DFT results

orthorhombic CeOsGeH2 in Cmcm by r²SCAN => nearest neighbours (Os–H) 1.72 Å, nearest neighbours (Ce–H) 2.37 Å, nearest neighbours (Os–Ge) 2.64 Å
Cr3GaC2 in P63/mmc by r²SCAN => plasma frequency 3.30 eV, rms Fermi velocity 2.95 ×10⁵ m/s, resistivity times mean free path 15.9 ×10⁻¹⁶ Ω m², lowest plasma frequency 2.42 eV, highest plasma frequency 3.66 eV, resistivity times mean free path along best axis 12.8 ×10⁻¹⁶ Ω m²
monoclinic Ag2In2TeS3 in C2, conduction electrons by HSE06+SOC => Seebeck coefficient at 300 K (doping 1e+18 per cm³) -249 μV/K, Seebeck coefficient at 300 K (doping 1e+19 per cm³) -91 μV/K, Seebeck coefficient at 300 K (doping 1e+20 per cm³) -25 μV/K
rhombohedral Na3Sn2ClF6 in R-3c by r2SCAN+D3 => lattice constant a 5.681 Å, lattice constant c 42.352 Å [measured: a = 5.741, c = 43.503 Å (296 K, X-ray diffraction)]
Fr3NaCl4 in Amm2 by r²SCAN => r2SCAN gap without the coupling 4.97 eV
tetragonal MnAu6Ge in I4/mmm by r²SCAN => site moments (Mn) 4.28 μB
NaLi3O2 in P-4m2 by r²SCAN => volume 10 Å³/atom
cubic BaCaSnBiO6 in F-43m, at 9 GPa by LDA => density of states within about 0.2 eV of the Fermi level 0.100 states/eV per atom
LaPd4B in Pnma, (210) surface by r²SCAN => work function 3.8 eV
monoclinic Cu3POSe3 in Cm by r²SCAN => mean on site force constant (Cu) 63 N/m, mean on site force constant (P) 417 N/m, mean on site force constant (O) 253 N/m, mean on site force constant (Se) 150 N/m
triclinic Ce11O20 in P-1 by r2SCAN+U (remark: One compound that might be among its lowest competing phases, Ce16O27 (from the Materials Project, space group P1, with 86 atoms in its primitive cell), went uncalculated, so the energy above the hull may be too low) => energy above hull 0.0 meV/atom
rhombohedral Rb2MnFe(CN)6 in R-3m by r²SCAN => energy above hull 40 meV/atom, cohesive energy 5.47 eV/atom, density 2.54 g/cm³
orthorhombic dicobalt arsenide (Co2As) in Pnma by r²SCAN => bulk modulus 160 GPa
orthorhombic La6RhIn3 in Pnnm by r²SCAN => field gradient Vzz (Rh) -16.4 ×10²¹ V/m², field gradient's asymmetry (Rh) 0.69
Mn4AuAlC2 in P-6m2 by r²SCAN => width of hyperbolic range 0.00 eV, mean interband ε2 from 800 to 2500 nm 47
Fr2PtF6 in P-3m1 by r²SCAN => electron effective mass 6.80 m_e
tetragonal Ti2ReB2 in P4/mbm by r²SCAN => elastic constant (C11) 564 GPa, elastic constant (C12) 122 GPa, elastic constant (C13) 137 GPa, elastic constant (C33) 454 GPa, elastic constant (C44) 212 GPa, elastic constant (C66) 202 GPa
tetragonal Mg3Ag2In in P4/mmm by r²SCAN => electrons per atom (filled shells, Ag 4d) 9.9, band centre from the Fermi level (filled shells, Ag 4d) -5.51 eV, electrons per atom (filled shells, In 5s) 1.5, band centre from the Fermi level (filled shells, In 5s) -5.45 eV, electrons per atom (filled shells, In 5p) 2.9, band centre from the Fermi level (filled shells, In 5p) -2.97 eV
tetragonal TaNbMo in I4mm by r²SCAN => interband ε2 (0.5 eV) 64, interband ε2 (0.75 eV) 34, interband ε2 (1 eV) 34, interband ε2 (1.25 eV) 37, interband ε2 (1.5 eV) 25, interband ε2 (2 eV) 24
monoclinic Sr2Bi2O5 in P21/c by r²SCAN => mean longitudinal polar phonon 47 meV
15R-silicon carbide, hole carriers by r2SCAN+SOC => Seebeck coefficient at 900 K (doping 1e+18 per cm³) 738 μV/K, Seebeck coefficient at 900 K (doping 1e+19 per cm³) 540 μV/K, Seebeck coefficient at 900 K (doping 1e+20 per cm³) 343 μV/K, Seebeck coefficient at 900 K (doping 1e+21 per cm³) 156 μV/K
tetragonal MgGa2SiN4 in I-42m by r²SCAN => elastic constant (C11) 300 GPa, elastic constant (C12) 134 GPa, elastic constant (C13) 159 GPa, elastic constant (C33) 250 GPa, elastic constant (C44) 170 GPa, elastic constant (C66) 146 GPa
InAl2As3 in P3m1 by r2SCANh => electronic permittivity 8.78, lowest optical vibration at Γ 53 cm⁻¹, highest vibration at Γ, with the longitudinal shift 392 cm⁻¹
C30H24MnN4O8 in P-1 by r2SCAN+rVV10 => mean Bader charge (N) -1.36 e, mean Bader charge (H) 0.21 e, mean Bader charge (Mn) 1.56 e, mean Bader charge (C) 0.30 e, mean Bader charge (O) -1.28 e